First-principles data

Q: What does vdW-DF-cx give for SeCl4 (C2/c)?
A: The calculated band gap is 2.90 eV.

Q: What does G0W0@HSE06 give for tetradymite-type Sb2Te2Se (start: HSE06)?
A: The least direct gap by G0W0 from HSE06 is 0.44 eV and the excess of the least direct gap over the band gap by G0W0 from HSE06 is 0.00 eV.
In experiments on it, the band gap is 0.34 eV (296 K, optical transmission).